DFT results

r²SCAN predicts that orthorhombic AuSe2 (Pma2, #28) has a volume of 24 Å³/atom.

HSE predicts that HfSn2 (I4/mcm) has a volume of 26 Å³/atom.

HSE12 gives tetragonal Ag2HgGeS4 (I-42m, #121) a volume of 23 Å³/atom.

r2SCANh gives LiBi3O6 (R3) a volume of 14 Å³/atom.

PET-OMAD-S (machine-learned potential) gives Ba2HfTiRh2Sb4 (C222) a volume of 26 Å³/atom.

PET-OMAD-S (machine-learned potential) predicts that Ti6GaSn (Pmm2) has a volume of 17 Å³/atom.

r2SCAN+U gives Fe5(PO4)4 (P-1) a volume of 12 Å³/atom.

HSE06+D3 gives tetragonal NaLiIn2Te4 (I-4, #82) a volume of 33 Å³/atom.

GGA-PBEsol gives rhombohedral Cu3Ni3C2 (R-3, #148) (2 + 2 superlattice) a volume of 10 Å³/atom.

GGA-PBEsol predicts that monoclinic AgAl2S3I (Cm, #8) has a volume of 24 Å³/atom.

r2SCAN+rVV10 gives monoclinic GeTeBr (C2/m, #12) a volume of 31 Å³/atom.

r²SCAN predicts that tetragonal Hf2Si (I4/mcm, #140) (+3% uniaxial strain along [100]) has a volume of 19 Å³/atom.

r²SCAN gives TaVNi6 (Pmm2) (+1.2% biaxial strain in the (010) plane) a volume of 12 Å³/atom.

r2SCAN+rVV10 predicts that orthorhombic Ta2P3Se8 (Pbam, #55) has a volume of 23 Å³/atom.

PET-OMAD-S+D3(BJ) (machine-learned potential) gives InGa5Te3Se3 (Cm) (-2% uniaxial strain along [010]) a volume of 26 Å³/atom.

MACE-MPA-0+D3(BJ) (machine-learned potential) gives rhombohedral LaGaO3 a volume of 12 Å³/atom. In experiments on LaGaO3 (R-3c), the volume is 11.91 Å³/atom (diffraction).

r²SCAN predicts that Ba2Ag5Au12 (R-3m) has a volume of 20 Å³/atom.

r2SCAN+rVV10 predicts that FeTaSe4 (P2/m) has a volume of 22 Å³/atom.

r²SCAN gives Rb2La2CeO6 (C2/m) a volume of 21 Å³/atom.

r²SCAN gives tetragonal TiRuCu (I4mm, #107) a volume of 14 Å³/atom.

r2SCAN+SOC predicts that orthorhombic CaYAgTe3 (Cmcm, #63) has a volume of 30 Å³/atom.

r²SCAN predicts that monoclinic Ba2Sr5B4S13 (C2/c, #15) has a volume of 24 Å³/atom.

r²SCAN gives orthorhombic LiAsN2 (Pna2_1, #33) a volume of 11 Å³/atom.

HSE predicts that orthorhombic Ba2Sc2O5 (Pbam, #55) (at 6 GPa) has a volume of 15 Å³/atom.